First-principles data

When monoclinic strontium cobalt nitride (Sr2CoN2) [#12] is calculated with r²SCAN, the bulk over shear modulus is 2.07, the longitudinal sound speed is 4.58 km/s, the transverse sound speed is 2.48 km/s, the mean sound speed is 2.77 km/s, the Debye temperature is 315 K and the minimum lattice thermal conductivity is 0.78 W/(m K). When Pd3PtIn [P-1] is calculated with r²SCAN, the states at the Fermi level per eV per atom of its element (Pd 4d) is 0.42, the states at the Fermi level per eV per atom of its element (Pt 5d) is 0.61, the states at the Fermi level per eV per atom of its element (In 5s) is 0.043 and the states at the Fermi level per eV per atom of its element (In 5p) is 0.29. When triclinic rubidium copper niobium chloride (RbCuNb3Cl9) [#2] is calculated with r²SCAN, the field gradient Vzz (Rb) is -1.21 ×10²¹ V/m², the field gradient's asymmetry (Rb) is 0.37, the quadrupole coupling size (Rb) is 3.91 MHz, the highest NQR line (Rb) is 2.00 MHz, the field gradient Vzz (Cu) is 2.34 ×10²¹ V/m² and the field gradient's asymmetry (Cu) is 0.80. When tetragonal silver manganese fluoride (AgMnF6) [#139] is calculated with HSE, the sizes of the largest moments within atomic spheres (Mn) is 2.57 μB and the sizes of the largest moments within atomic spheres (Ag) is 0.68 μB. When RaBPO5 [P3221] is calculated with r2SCAN shifted to the HSE06 gap, the onset of direct absorption at 1 per μm is 8.48 eV, the calculated onset above band gap is 1.36 eV, the onset of direct absorption at 10 per μm is 8.89 eV, the direct absorption at 589 nm is 0.00 per μm and the efficiency of an ideal solar cell 0.5 μm thick by direct absorption is 0.0 %. When La3ZnAl [Cmcm] is calculated with r²SCAN, the field gradient Vzz (Zn) is -0.70 ×10²¹ V/m², the field gradient's asymmetry (Zn) is 0.06, the quadrupole coupling size (Zn) is 2.08 MHz, the highest NQR line (Zn) is 0.622 MHz, the field gradient Vzz (Al) is -0.10 ×10²¹ V/m² and the field gradient's asymmetry (Al) is 0.83. When HfV2O4 [I41/amd] is calculated with TASK, the net moment is 0.00 μB per atom. When tetragonal VSbO4 [#109] (at 300 K) is calculated with r²SCAN, the frequency below which heat is carried in 100 nm grains (50%) is 127 cm-1 and the frequency below which heat is carried in 100 nm grains (90%) is 289 cm-1. We ran r²SCAN on chalcopyrite TlAgSe2 and found that its density is 6.671 g/cm³, its mean distance to the nearest neighbour is 2.655 Å, its lattice constant a is 6.178 Å, its lattice constant c is 12.27 Å and its mean distance from the Tl site to its 4 nearest neighbours is 2.697 Å. When thallium at the lead position in orthorhombic sodium lead iodide (Na2PbI4) [#65] is calculated with DD-RSH-CAM, the transition level above valence band (+1/0) is 1.19 eV, the transition level below conduction band (+1/0) is 3.21 eV, the transition level above valence band (0/-1) is 1.47 eV and the transition level below conduction band (0/-1) is 2.92 eV. Experimentally, Fe3Se4 (C2/m) has a saturation moment per atom of 0.1286 μB (powder, experimental value quoted from Lambert-Andron 1969). We ran DFT-LDA on hexagonal iron selenide (Fe3Se4) [#176] and found that its net moment is 0.65 μB per atom. We ran HSE06 + SOC on electrons in trigonal Sb2Te3 [#164] and found that its highest power factor over relaxation time (300 K) is 15 ×10¹⁰ W/(m K² s) and its highest power factor over relaxation time (600 K) is 52 ×10¹⁰ W/(m K² s). When tetragonal Sc-Mn-In compound Sc2MnIn [#123] is calculated with r²SCAN, the electrons per atom (filled shells, Sc 3d) is 1.9, the band centre from the Fermi level (filled shells, Sc 3d) is -1.47 eV, the electrons per atom (filled shells, Mn 3d) is 5.5, the band centre from the Fermi level (filled shells, Mn 3d) is -3.10 eV, the electrons per atom (filled shells, In 5s) is 1.2 and the band centre from the Fermi level (filled shells, In 5s) is -5.85 eV. We ran r²SCAN on trigonal potassium sodium platinum fluoride (KNaPtF6) [#149] and found that its electrons per atom (filled shells, K 3p) is 6.0, its band centre from the valence band top (filled shells, K 3p) is -10.65 eV, its electrons per atom (filled shells, Pt 5d) is 7.4, its band centre from the valence band top (filled shells, Pt 5d) is -3.03 eV, its electrons per atom (filled shells, F 2p) is 5.6 and its band centre from the valence band top (filled shells, F 2p) is -3.24 eV. We ran dielectric-dependent PBE0 on Lu0.7Al0.3O0.91N0.39 on a 4H-SiC substrate (remark: a learned potential made the glass) and found that its calculated insulator gap is 4.12 eV. We ran HSE on X2-Sc2SiO5 [#15] (+1.5% biaxial strain in the (001) plane) and found that its calculated smallest direct gap is 6.264 eV. We ran r2SCAN+rVV10 on CPONCl2 [P21/c] and found that its electrons per atom (filled shells, C 2p) is 1.8, its band centre from the valence band top (filled shells, C 2p) is -6.11 eV, its electrons per atom (filled shells, P 3p) is 2.1, its band centre from the valence band top (filled shells, P 3p) is -4.14 eV, its electrons per atom (filled shells, O 2p) is 4.5 and its band centre from the valence band top (filled shells, O 2p) is -5.28 eV. When tetragonal zirconium gold germanide (Zr4AuGe) [#124] is calculated with r²SCAN, the quadrupole coupling size (Ge) is 64.8 MHz and the highest NQR line (Ge) is 10.8 MHz. When amorphous 64TiO2–36SiO2 (mol%) is calculated with r2SCAN+rVV10 (remark: a learned potential made the glass), the Cahill-Pohl minimum thermal conductivity at 300 K is 1.1 W/(m K), the Cahill-Pohl minimum thermal conductivity at high temperature is 1.3 W/(m K), the longitudinal speed of sound is 5.98 km/s and the transverse speed of sound is 3.38 km/s. We ran r2SCAN-L on W2AlInSe8 [Cm] and found that its reflectance at 589 nm is 39.02 %, its refractive index at 589 nm is 2.752, its extinction coefficient at 589 nm is 1.993, its refractive index at 193 nm is 1.773 and its extinction coefficient at 193 nm is 1.977. Measurements on C (Fd-3m) find a formation enthalpy of 1.9 kJ/mol, or 0.0197 eV/atom (diamond). We ran r²SCAN on diamond (C) and found that its energy of formation is 0.11 eV per atom. When rhombohedral K4RuN6O12 [#148] is calculated with r²SCAN, the bulk over shear modulus is 1.68, the longitudinal sound speed is 3.77 km/s, the transverse sound speed is 2.17 km/s, the mean sound speed is 2.41 km/s, the Debye temperature is 288 K and the minimum lattice thermal conductivity is 0.73 W/(m K). We ran r2SCAN+rVV10 on monoclinic barium zinc bismuth antimonide (Ba3Zn2Bi2Sb2) [#12] and found that its elastic constant (C44) is 28.2 GPa, its elastic constant (C55) is 23.6 GPa, its elastic constant (C66) is 19.1 GPa, its elastic constant (C15) is 7.0 GPa, its elastic constant (C25) is 3.1 GPa and its elastic constant (C35) is 1.6 GPa. When a (0001) slab of hexagonal Ba-Pd-Sn compound BaPd2Sn [#194] is calculated with r²SCAN, the work function is 1.44 eV.